optB88-vdW predicts that ordered Ga0.5In0.5S [No. 166] has an atomic volume of 21.6 Å^3/atom.
r2SCAN+rVV10 gives 3R-MoTe2 an rms atomic displacement of molybdenum per Cartesian direction at 0 K of 0.034 Å and an rms atomic displacement of tellurium per Cartesian direction at 0 K of 0.035 Å.
r²SCAN predicts that AgBi3Se6 [No. 2] has a formation enthalpy of -0.24 eV atom⁻¹.
r²SCAN predicts that perovskite TbScO3 has a Froehlich coupling parameter of the electron polaron of 4.55, an electron polaron stabilization energy of 343 meV, a hole–LO-phonon Fröhlich coupling α_h of 3.34, a polaron binding energy for holes of 248 meV and an average energy of the polar longitudinal-optic modes of 70 meV.
r²SCAN predicts that La2Au3InGa4 [P-4m2] has an occupation n_4p per Ga atom of 2.3 and a centroid of the occupied Ga 4p PDOS (E_F = 0) of -3.04 eV.
r²SCAN gives Ca6MgIn5 [No. 65] a ratio of absorption cross-section to particle volume for a small sphere suspended in water at wavelengths of 400 to 700 nm of 22 μm²/μm³ and a ratio of absorption cross-section to particle volume for a small sphere suspended in water at wavelengths of 700 to 1350 nm of 7.6 μm²/μm³.
r2SCAN+rVV10 gives a-Si40Te60 (remark: a learned potential made the glass) a mean Born effective charge (BEC) on silicon atoms of 1.37 e and a mean Born effective charge (BEC) on tellurium atoms of -0.92 e.
r2SCAN + SOC predicts that PbFCl-type BaBrF has an electronic band gap at the r2SCAN+SOC level of 5.20 eV. When it is measured, the optical gap is 7.6 eV (excitation spectrum threshold).
r²SCAN gives NaGe3P3 [Pmc21] an atomic volume of 22.8 Å^3/atom. Experimentally, it has a volume of 22.51 Å³/atom (93 K, diffraction).
r²SCAN predicts that KBS3 [No. 14] has a formation enthalpy of -0.82 eV atom⁻¹.
r²SCAN predicts that BaCaPtSi3 [No. 69] has an imaginary part of the dielectric constant due to interband transitions at 3 eV of 13 and an imaginary part of the dielectric constant due to interband transitions at 5 eV of 5.7.
r2SCAN+rVV10 predicts that MgBe2Te3 [No. 9] has a ΔE(VB1–VB2) of 0.01 eV.
r²SCAN predicts that YPt2GaGe [No. 129] (remark: elastically unstable) has a density ρ of 11.3 g/cm³.
r²SCAN gives TaNi4Cu [No. 216] a Ta-site V_zz of 0.00 ×10²¹ V/m², a Ni-site V_zz of -3.91 ×10²¹ V/m², a η of the EFG at Ni of 0.00, a magnitude of C_Q(Ni) of 15.3 MHz, a frequency of the uppermost Ni NQR line of 7.65 MHz and a Cu-site V_zz of 0.00 ×10²¹ V/m².
r²SCAN gives La4Mg5Co2 [No. 10] a formation enthalpy of 0.02 eV atom⁻¹.
r²SCAN predicts that LaIrGa [No. 62] has a formation enthalpy of -0.85 eV atom⁻¹.
r2SCAN+rVV10 with HSE06 band edges gives Zn vacancy in MgZnSe2 [P3m1] (in the growth that favours it most) an E_form at the VBM (q = +3) of 1.35 eV, an E_form at the VBM (q = +2) of 1.18 eV, an E_form at the VBM (q = 0) of 2.45 eV, an E_form at the VBM (q = -1) of 2.91 eV and an E_form at the VBM (q = -2) of 4.43 eV.
r²SCAN gives Ba3Mg4Si4 [No. 71] a color coordinate L* of 78, a CIELAB a* (+ red, − green) of -2, a b* (CIELAB color) of -2 and a metric chroma C*_ab of 3.
HSE gives Li_Hg in ordered Hg0.25Cd0.75Se [No. 215] a (+1/0) defect level above the top of the valence band of 0.01 eV, a (+1/0) defect level below the bottom of the conduction band of 1.06 eV, a (0/−1) defect level above the top of the valence band of 0.05 eV and a (0/−1) defect level below the bottom of the conduction band of 1.02 eV.
r2SCAN+rVV10 predicts that Cs3CeAc3Te8 [No. 166] has an Ac-site V_zz of 8.51 ×10²¹ V/m² and a η of the EFG at Ac of 0.22.
r2SCAN with HSE06 band edges predicts that ScNi2/CdTe (001) (remark: this method failed its lab check) has a barrier height Φ_Bn of 0.37 eV and a barrier height Φ_Bp of 0.88 eV.
r²SCAN gives Th2Ni4ZnSi3 [No. 115] a magnitude of C_Q(Zn) of 5.38 MHz and a frequency of the uppermost Zn NQR line of 1.61 MHz.
r2SCAN+rVV10 predicts that V_Ba (q = 0) in melilite-type Ba2FeGe2O7 (48 atoms per supercell) has a total spin moment per cell of 18 μ_B and a maximum site-projected spin moment of 3.726 μ_B.
r2SCAN+rVV10 and r2SCAN predicts that HgCdS2 [I-42d] has an elastic modulus c11 of 72.5 GPa, an elastic modulus c12 of 57.6 GPa, an elastic modulus c13 of 57.8 GPa, an elastic modulus c33 of 73.3 GPa, an elastic modulus c44 of 22.5 GPa and an elastic modulus c66 of 22.1 GPa.
HSE predicts that CuGaCr4Se8 [F-43m] has a calculated energy gap of 0.33 eV.
r2SCAN+U+rVV10 predicts that VBrF [C2/m] has an occupation n_3d per V atom of 3.5, an occupied V 3d band center relative to the valence band maximum of -0.84 eV, an occupation n_4p per Br atom of 5.4, an occupied Br 4p band center relative to the valence band maximum of -3.50 eV, an occupation n_2p per F atom of 5.7 and an occupied F 2p band center relative to the valence band maximum of -6.08 eV.
r²SCAN predicts that Rb2SiS3 [No. 12] has a magnetic moment per atom of 0.00 μ_B/atom.
r²SCAN gives Sc2Zr3Sb3 [No. 193] a Sc-site V_zz of 0.16 ×10²¹ V/m², a η of the EFG at Sc of 0.00, a magnitude of C_Q(Sc) of 0.846 MHz, a frequency of the uppermost Sc NQR line of 0.181 MHz, a Zr-site V_zz of -4.03 ×10²¹ V/m² and a η of the EFG at Zr of 0.02.
r²SCAN predicts that Sc8CuTe3 [No. 6] has a spin polarization of the density of states at the Fermi level of 0.0 %.
r²SCAN gives HfTa5Mo6 [No. 71] a λ_dip (reflectance) of 460 nm and a reflectance at the local minimum of the reflection spectrum of 47 %.
r²SCAN gives CdMnCr4Se8 [F-43m] a valence band edge splitting ΔE_v between spin channels of 0.57 eV and an E_CBM(opposite spin) − E_CBM of 0.37 eV.
r²SCAN predicts that Y3Mg3PdSi2 [No. 189] has a formation enthalpy of -0.73 eV atom⁻¹.